Simulation summary

monoclinic HfO2 (P21/c), Nb on Hf's site next to interstitial N by r²SCAN (remark: Nb_Hf–N_i(-2) can rearrange into a lower defect; Nb_Hf–N_i can rearrange into a lower defect) => (0/2−) thermodynamic transition level above the valence band edge 2.59 eV
Sn3Ca3O4 (P-3m1, #164) by r²SCAN => E_form -2.1 eV atom⁻¹
CoSi35C36 (P3m1, #156) by HSE => theoretical band gap E_g 0.0 eV
NaTmS2O8 (P21/m, #11) by r²SCAN => main Raman peak position 1014 cm⁻¹, percentage of the total Raman spectral area in the strongest line 29, absolute Raman scattering efficiency of the strongest line 62 ×10⁻⁹ per cm per sr, differential Raman cross section per unit volume summed over all lines 220 ×10⁻⁹ per cm per sr, ⟨ε_∞⟩ 2.59
PtPr3I3 (I4132, #214) by r2SCAN+rVV10 => 5d-projected electron count per Pr site in the occupied bands 2.2, DOS-weighted average of E − E_F over occupied Pr 5d states -2.60 eV, 5d-projected electron count per Pt site in the occupied bands 8.8, DOS-weighted average of E − E_F over occupied Pt 5d states -3.74 eV, 5p-projected electron count per I site in the occupied bands 5.3, DOS-weighted average of E − E_F over occupied I 5p states -4.52 eV
Zn2CaAs2 (P-3m1, #164), n-type carriers by r2SCAN + SOC (remark: The undoped crystal's own electrons and holes change the coefficient by 10 μV/K or more up to 10¹⁸ per cm³ at 900 K, and the second set's often at heavier doping and lower temperature too. Those values hang on the gap, and on giving electrons and holes the same relaxation time. r2SCAN usually makes a gap too narrow. HSE06 gives these bands a gap of 1.18 eV) => Seebeck coefficient S at T = 900 K and doping concentration 1e+18 cm⁻³ -532 μV/K, Seebeck coefficient S at T = 900 K and doping concentration 1e+19 cm⁻³ -421 μV/K, Seebeck coefficient S at T = 900 K and doping concentration 1e+20 cm⁻³ -240 μV/K, Seebeck coefficient S at T = 900 K and doping concentration 1e+21 cm⁻³ -96 μV/K
LuBa2PO6 (Fm-3m, #225), lattice fixed to that of Ba2LuSbO6 by r2SCAN0 => theoretical minimum direct band gap 5.617 eV
ordered CaAl0.5Ga0.5N (P4mm, #99) by PET-MAD-S 1.6 (machine-learned potential) => volume per atom 16 Å³ per atom
SnLa12Ge4S28 (P1, #1) by r²SCAN => second-order elastic constant C45 1.3 GPa, second-order elastic constant C46 0.0 GPa, second-order elastic constant C56 1.8 GPa
amorphous Si64C17N11O8 at 2.235 g/cm³ by r2SCAN+rVV10 (remark: a learned potential made the glass) => minimum thermal conductivity at room temperature (Cahill-Pohl model) 1.2 W/(m K), high-T Cahill-Watson-Pohl minimum thermal conductivity 1.5 W/(m K), v_L 7.68 km/s, transverse sound velocity 4.86 km/s
Ag2HgGeTe4 (I-42m), +0.5% biaxial strain in the (100) plane by rev-vdW-DF2 => strain energy E_s 0.099 meV per atom, ⟨σ_∥⟩ (tension positive) 0.150 GPa
orthorhombic perovskite VScO3, (001) face, top layer O, then 2 O and Sc by r2SCAN+U => direction-averaged surface stress (tensile positive) 4.6 N/m
indium sesquiselenide (Pna21, #33) by r2SCAN+rVV10 => volume per atom 26 Å³ per atom [measured: In2Se3 (R-3m): volume = 27.85 Å³/atom (diffraction)]
ReSi2O15P3 (P-1, #2) by r²SCAN => E(VB) − E(VB−1) 0.04 eV
Tl2HgI2Br2 (Ama2) by r2SCAN+rVV10 => energy above hull (E_hull) 18 meV per atom, cohesive energy per atom 2.29 eV atom⁻¹, D_calc 6.76 g/cm^3, E_form (SOC) -0.625 eV atom⁻¹
MoP2O7 (P21, #4) by r2SCAN+U => B_0 66 GPa